DFT results

V12Ga2SiGe [Fm-3, No. 202]
functional: PET-OMat-S (machine-learned potential)
remark: without LO-TO splitting
maximum zone-center phonon frequency (no LO-TO splitting): 344 cm^-1

LaZr2Ir2 intermetallic [I4/mmm, No. 139]
functional: PET-OMAD-S (machine-learned potential)
remark: without LO-TO splitting
maximum zone-center phonon frequency (no LO-TO splitting): 220 cm^-1

indium(III) nitride (InN) [F-43m, No. 216]
functional: PBEsol
remark: without LO-TO splitting
maximum zone-center phonon frequency (no LO-TO splitting): 453 cm^-1
expt.: InN (F-43m): highest zone-centre phonon 457 cm⁻¹ (film, Raman scattering)

ZnTa2O6 [P-3]
functional: HSE06
remark: without LO-TO splitting
maximum zone-center phonon frequency (no LO-TO splitting): 772 cm^-1

Ba2Pt3O8 (barium platinum oxide) [R-3m, No. 166]
functional: r2SCAN
remark: without LO-TO splitting
maximum zone-center phonon frequency (no LO-TO splitting): 613 cm^-1

lutetium(III) sulfide (Lu2S3) [R-3c, No. 167]
functional: r2SCAN
remark: without LO-TO splitting
maximum zone-center phonon frequency (no LO-TO splitting): 341 cm^-1
expt.: Lu2S3 (R-3c): highest zone-centre phonon 312 cm⁻¹ (doped, highest Raman peak)

Pb4Cd2Se5Te [P-3m1, No. 164]
functional: PBEsol
remark: without LO-TO splitting
maximum zone-center phonon frequency (no LO-TO splitting): 152 cm^-1

Mg2Nb2Ti [I4/mmm], on the lattice of Mg2Hf2Ti
functional: MACE-MPA-0 (machine-learned potential)
remark: without LO-TO splitting
maximum zone-center phonon frequency (no LO-TO splitting): 202 cm^-1

BaAu2S2 [I41/amd]
functional: r²SCAN+rVV10
remark: without LO-TO splitting
maximum zone-center phonon frequency (no LO-TO splitting): 355 cm^-1

Mg3Rh2Ir intermetallic [Cmmm, No. 65]
functional: PET-OMat-S (machine-learned potential)
remark: without LO-TO splitting
maximum zone-center phonon frequency (no LO-TO splitting): 315 cm^-1

RbNaMg2P2 (rubidium sodium magnesium phosphide) [P4mm, No. 99]
functional: r2SCAN
remark: without LO-TO splitting
maximum zone-center phonon frequency (no LO-TO splitting): 354 cm^-1

NaHHfF6 [P1, No. 1]
functional: HSE06
remark: without LO-TO splitting
maximum zone-center phonon frequency (no LO-TO splitting): 2216 cm^-1

NiAs-type palladium monotelluride
functional: r2SCAN
remark: without LO-TO splitting
maximum zone-center phonon frequency (no LO-TO splitting): 167 cm^-1

ScZrRuCu intermetallic [F-43m, No. 216]
functional: PBEsol
remark: without LO-TO splitting
maximum zone-center phonon frequency (no LO-TO splitting): 242 cm^-1

HfZr3Sb2As2 [P3m1, No. 156]
functional: HSE06
remark: without LO-TO splitting
maximum zone-center phonon frequency (no LO-TO splitting): 267 cm^-1

MgZnTe2 (magnesium zinc telluride) [P-4m2, No. 115], -2.4% strain applied along the [001] axis
functional: PBEsol
remark: without LO-TO splitting
maximum zone-center phonon frequency (no LO-TO splitting): 273 cm^-1